## Rb2KPuF6 (space group C2/m)
r2SCAN meta-GGA results
calculated band gap: 1.34 eV

## MgHgCd2S4 (space group I-42m)
r²SCAN+rVV10 results
calculated band gap: 1.60 eV

## Rb2MnSnS4 (space group I-42m)
AM05 results
calculated band gap: 1.37 eV

## FeAlF5 (space group Immm)
GW (G0W0 from r²SCAN) results
calculated band gap: 6.58 eV

## EuZnCl4 (space group I41/a)
HSE06 hybrid DFT results
calculated band gap: 3.34 eV

## SrV2O4 (space group Pmmn)
HSE06 hybrid DFT results
calculated band gap: 2.59 eV

## Mg14FeCrO16 (space group Pmmm)
HSE06 hybrid DFT results
calculated band gap: 2.74 eV

## K2Ce(PO4)2 (space group I41/amd), using the r²SCAN-relaxed structure
LAK results
calculated band gap: 1.85 eV
expt.: K2Ce(PO4)2 (P21/c): band gap 2.46 eV (optical absorption)

## NbTcP (space group Pnma)
r2SCAN meta-GGA results
calculated band gap: 0.00 eV

## RaNiOsO6 (space group P312)
HSE06 hybrid DFT results
calculated band gap: 1.38 eV

## V6Mo (space group R-3), (0001) biaxial strain, ε = -3%
HSE06 hybrid DFT results
calculated band gap: 0.00 eV

## K3Ag3SbAs (space group R3m)
evGW0@PBEsol results
calculated band gap: 1.89 eV

## Cu2ZnSnS4 (space group Pmn21), (010) biaxial strain, ε = -2.4%
HSE06 hybrid DFT results
calculated band gap: 1.48 eV

## NiRu (space group P4/mmm)
HSE06 hybrid DFT results
calculated band gap: 0.00 eV

## PbSiAs2 (space group P3m1)
GGA-PBEsol results
calculated band gap: 0.00 eV

## Ti2VAuC (space group P4/mmm)
r2SCAN meta-GGA results
calculated band gap: 0.00 eV

## Mg4ZnHgO6 (space group C2/m)
GGA-PBEsol results
calculated band gap: 1.21 eV

## Ba3SnO4 (space group Pmn21)
HSE06 hybrid DFT results
calculated band gap: 2.89 eV

## KSb (space group P21/c), on the r2SCAN+rVV10 structure
PBE0 results
calculated band gap: 1.86 eV
expt.: band gap 0.9 eV

## CaFeOTe (space group P21/m), on the lattice of CaFeOSe
HSE06 hybrid DFT results
calculated band gap: 2.28 eV

## C28H30O2S2 (space group P-1), at 4 GPa
DD-RSH-CAM results
calculated band gap: 1.98 eV

## La2MnRu2 (space group Immm)
r2SCAN meta-GGA results
calculated band gap: 0.00 eV

## W2N3 (space group P-62m)
r2SCAN meta-GGA results
calculated band gap: 0.00 eV

## ordered W0.25Mo0.75Se2 (space group P-6m2), (0001) biaxial strain, ε = -1%
evGW0@r²SCAN results
calculated band gap: 1.34 eV